First-principles data

CaGe [Cmcm, no. 63], in the CaSi lattice by DFT-PBEsol → DOS within ~0.2 eV of EF 0.441 states/eV per atom, mean magnitude of the group velocity on the Fermi surface 4.141 10⁵ m/s
BiB2AsO6 [Pc, no. 7] by hybrid DFT (HSE06) → computed minimum direct band gap 5.38 eV
M-type LuTaO4 [C2/c] by DFT (r2SCAN) → clamped-ion permittivity ε∞ computed with the r2SCAN functional 4.39 [experimental value: LuTaO4 (M'-type fergusonite, P2/a, P2/c): electronic permittivity 4.18 (ceramic, 300 K, infrared reflectivity fit)]
Sr3In [Fm-3m] by DFT (r2SCAN) → cell volume per atom 40 Å³/atom
SnO2 [P63mc, no. 186], sheet, 1L nanosheet by GLLB-SC → orientationally averaged effective hole mass (harmonic average) 4.075 m_0
Nb2InC MAX phase [P63/mmc, no. 194] by PW91 → DOS within ~0.2 eV of EF 0.445 states/eV per atom
rock-salt HfN [Fm-3m], no spin by DFT (r2SCAN) → mass per unit volume 13.80 g/cm³, crystal binding energy relative to isolated atoms 7.45 eV per atom, density of states at the Fermi level 0.30 per eV per atom [experimental value: HfN (NaCl type, Fm-3m): cohesive energy 7.99 eV per atom; HfN (cubic, Fm-3m): density 13.9 g/cm³]
HfNbC2 [P4/mmm, no. 123] by PET-OMAD-S (machine-learned potential) → Voigt–Reuss–Hill shear modulus 159.9 GPa, Hill-averaged Young's modulus 396.5 GPa, highest Γ-point phonon frequency of the simulation cell 605.6 cm^-1, energy relative to the composition-weighted average of HfC and NbC in their Fm-3m forms -29.64 meV per atom, Voigt-Reuss-Hill Poisson ratio ν_VRH 0.240, longitudinal acoustic velocity (polycrystalline average) 6.639 km s⁻¹
L21 Ni2MnGa by DFT (r2SCAN) → formation enthalpy -0.4 eV per atom [experimental value: formation enthalpy -119.2 kJ/mol (298 K, direct reaction calorimetry)]
CrRhTeO6 [P-421m, no. 113] by r²SCAN+U → maximum local magnetic moment 2.40 Bohr magnetons, magnetisation μ0M 0.00 T, magnetic energy difference ΔE = E_other − EFM (lowest-energy other order) -14 meV per magnetic atom
Ni3Si5As [Imm2, no. 44] by DFT (r2SCAN) → mass per unit volume 5.28 g/cm³, energy above the convex hull of competing phases 111 meV per atom, crystal binding energy relative to isolated atoms 4.71 eV per atom, density of states at the Fermi level 0.30 per eV per atom
AlBN2 [R3m, no. 160], +1% strain applied along the [0001] axis by DFT-PBEsol → elastic strain energy 1.560 meV per atom, longitudinal stress in uniaxial tension (+) or compression (−) 6.314 GPa
fluorite-type SrCl2 [Fm-3m], +3% biaxial strain in the (001) plane by DFT-PBEsol → lowest optical-branch frequency at the BZ center (negative for an imaginary mode) 126.1 cm^-1, orientation-averaged phonon thermal conductivity at room temperature 1.742 W/m·K, κ_lat ⊥ c at room temperature 1.718 W/m·K, c-axis κ_lat at room temperature 1.790 W/m·K, mean κ_lat of the monoisotopic crystal at room temperature 1.749 W/m·K [experimental value: unstrained SrCl2 (Fm-3m): thermal conductivity 2.3 W/(m K) (300 K), thermal conductivity 2.2074 W/(m K) (ceramic, 299.01 K, hot pressed with 3 vol% TiO2, corrected for TiO2 and radiation, radial heat flow)]
In5P2AsSb2 [R3m, no. 160], (11-20) surface, d_slab = 4.4 Å by DFT (r2SCAN) → E_vac − E_CBM 3.6 eV
TiWMoAl [F-43m] by EAM (force field) → lowest optical-branch frequency at the BZ center (negative for an imaginary mode) 155.4 cm^-1
Pt7Zn [Fm-3m, no. 225] by linear response in r²SCAN → λ 0.49
β-Mg2Si, -2.25% (001) biaxial strain, out-of-plane dimension fixed by PBEsol+D3(BJ) → lowest optical-branch frequency at the BZ center (negative for an imaginary mode) 286.4 cm^-1
ilmenite-type MgGeO3 by DFT-PBEsol → C13 84.36 GPa, C33 291.7 GPa, C44 85.59 GPa, Voigt-Reuss-Hill Poisson ratio ν_VRH 0.264, longitudinal acoustic velocity (polycrystalline average) 7.946 km s⁻¹, S-wave velocity of the polycrystalline material 4.502 km s⁻¹ [experimental value: longitudinal speed of sound 7.97 km/s (ilmenite structure, polycrystal), transverse speed of sound 4.21 km/s (ilmenite structure, polycrystal)]
LiVF3 [R3c, no. 161] by DFT-PBE → net magnetic moment μ 0.6 μB/atom
SrPd9Sb2P3 [P63/mmc, no. 194] by DFT (r2SCAN) → mass per unit volume 8.27 g/cm³, energy above the convex hull of competing phases 1 meV per atom, crystal binding energy relative to isolated atoms 4.22 eV per atom, density of states at the Fermi level 0.46 per eV per atom
KLuP2S6 [P312, no. 149] by DFT (r2SCAN) → computed band gap 3.3 eV
Sr2NiO2Cl2 [I4/mmm, no. 139] by DFT-PBE → formation enthalpy -2.1 eV per atom
CaGaSiH [P3m1], -1.5% biaxial strain in the (0001) plane by DFT-PBEsol (remark: doubtful) → average of the two in-plane principal stresses (tension taken as positive) -3.106 GPa
CaIr4Zn2Ge2 [I4/mmm] by DFT (r2SCAN) → B0 165 GPa
rock-salt TiC, -1.5% strain applied along the [111] axis by PW91 → DOS within ~0.2 eV of EF 0.146 states/eV per atom
Mg6Rh4Pt2Al [I4/mmm] by DFT (r2SCAN) → cell volume per atom 15 Å³/atom
Ba4Fe3CrO8 [P4/mmm] by DFT (r2SCAN) → cell volume per atom 16 Å³/atom
H3AsO4 [P1, no. 1], NSP calculation by r²SCAN+rVV10 → mass per unit volume 3.31 g/cm³, crystal binding energy relative to isolated atoms 3.83 eV per atom
SrNiH3 [Pm-3m, no. 221], at: R by r²SCAN, harmonic → lowest Γ-point optical phonon frequency (r2SCAN, negative if imaginary) 157 cm^-1, highest Γ-point phonon frequency without LO-TO splitting (r2SCAN) 1056 cm^-1, lowest phonon frequency at cell-doubling wave vectors from r2SCAN (negative values denote imaginary modes) -112 cm^-1, maximum phonon frequency (r2SCAN) 1062 cm^-1, r2SCAN octahedral tilt mode frequency (negative if imaginary) 812 cm^-1, wavenumber of the lowest phonon branch at the R point of the Brillouin zone (r2SCAN meta-GGA, < 0 if imaginary) -112 cm^-1
V2O5 [C2/c, no. 15] by DFT (r2SCAN) → high-frequency dielectric constant 7.90 [experimental value: V2O5 (Pmmn): electronic permittivity 4]
FrCs4AgBi2 [R-3m, no. 166], temperature: 300, doping: 20 by r²SCAN with spin-orbit coupling → transport effective mass of electrons for n = 10²⁰ cm⁻³ at room temperature 0.24 m_0, power factor S²σ at optimal electron doping at room temperature for a relaxation time of 10 fs 1.6 μW/(cm K²), n-type PF_max (best axis, 300 K, τ = 10 fs) 1.6 μW/(cm K²), p-type conductivity mass at room temperature and a doping level of 10²⁰ cm⁻³ 1.40 m_0, (S²σ)_max for hole doping (CRTA, τ = 10 fs, T = 300 K) 13.1 μW/(cm K²), maximum p-type power factor along the best axis at room temperature (τ = 10 fs) 23.1 μW/(cm K²)
Ba3Ir2H12 [P-3m1, no. 164] by hybrid DFT (HSE06) → computed minimum direct band gap 4.50 eV